First-principles data

La2SeS2 (space group Immm, orthorhombic)
functional: r²SCAN and r²SCAN+rVV10
electronic permittivity: 5.24
ionic permittivity: 7.61
refractive index: 2.29
birefringence: 0.130
reflectance below the gap: 0.154
electronic polarisability: 23.0 Å³ per formula unit

HgCdS2 (space group P3m1)
functional: HSE06
electronic permittivity: 6.27
refractive index: 2.50
birefringence: 0.026
reflectance below the gap: 0.184
electronic polarisability: 15.4 Å³ per formula unit

Zn3Sn2O7 (space group Cmc21, orthorhombic)
functional: HSE06
electronic permittivity: 4.12
refractive index: 2.03
birefringence: 0.019
reflectance below the gap: 0.115
electronic polarisability: 16.2 Å³ per formula unit

YCuSe2 (space group P3m1)
functional: HSE06
electronic permittivity: 7.50
refractive index: 2.74
birefringence: 0.061
reflectance below the gap: 0.216
electronic polarisability: 15.1 Å³ per formula unit

Sr4RuO6 (space group R-3c, rhombohedral)
functional: r²SCAN and HSE06
electronic permittivity: 4.12
ionic permittivity: 11.4
refractive index: 2.03
birefringence: 0.058
reflectance below the gap: 0.116
electronic polarisability: 19.8 Å³ per formula unit

Ba3ScIrO6 (space group R-3c, rhombohedral)
functional: r2SCAN
electronic permittivity: 4.92
ionic permittivity: 10.3
refractive index: 2.22
birefringence: 0.200
reflectance below the gap: 0.143
electronic polarisability: 23.0 Å³ per formula unit

BaHg2O2Cl2 (space group P4/mbm, tetragonal)
functional: HSE06
electronic permittivity: 3.83
refractive index: 1.96
birefringence: 0.057
reflectance below the gap: 0.105
electronic polarisability: 17.8 Å³ per formula unit

YAlO3 (space group Imma, orthorhombic)
functional: HSE06
electronic permittivity: 3.79
refractive index: 1.95
birefringence: 0.055
reflectance below the gap: 0.103
electronic polarisability: 5.82 Å³ per formula unit
experimental value: YAlO3 (Pnma): refractive index 1.95 (298 K, Ce-activated), size of the birefringence 0.017 (single crystal, at 589 nm); YAlO3 (orthorhombic distorted perovskite (Pbnm), Pnma): electronic permittivity 3.7 (single crystal, along c, 300 K, spectroscopic ellipsometry)

Ca5Si2N6 (space group C2/m)
functional: r2SCAN
electronic permittivity: 4.73
ionic permittivity: 18.1
refractive index: 2.18
birefringence: 0.074
reflectance below the gap: 0.137
electronic polarisability: 24.3 Å³ per formula unit

La2ZrN2Se2 (space group I4/mmm, tetragonal)
functional: HSE06
electronic permittivity: 8.23
refractive index: 2.87
birefringence: 0.036
reflectance below the gap: 0.233
electronic polarisability: 24.1 Å³ per formula unit

Ca10Si3O12(SO4)3F2 (space group P-6, hexagonal)
functional: HSE06
electronic permittivity: 2.69
refractive index: 1.64
birefringence: 0.006
reflectance below the gap: 0.059
electronic polarisability: 45.6 Å³ per formula unit

ZnSc2VO6 (space group P1, triclinic)
functional: HSE06
electronic permittivity: 4.54
refractive index: 2.13
birefringence: 0.105
reflectance below the gap: 0.130
electronic polarisability: 14.1 Å³ per formula unit

ZnMnGa4S8 (space group C2, monoclinic)
functional: HSE06
electronic permittivity: 5.21
refractive index: 2.28
birefringence: 0.018
reflectance below the gap: 0.153
electronic polarisability: 41.8 Å³ per formula unit

Ga3Al2P3S3 (space group Pmm2, orthorhombic)
functional: HSE06
electronic permittivity: 6.33
refractive index: 2.52
birefringence: 0.109
reflectance below the gap: 0.186
electronic polarisability: 35.6 Å³ per formula unit

Sr2MnPdO6 (space group R-3, rhombohedral)
functional: HSE06
electronic permittivity: 11.3
refractive index: 3.35
birefringence: 0.100
reflectance below the gap: 0.292
electronic polarisability: 21.6 Å³ per formula unit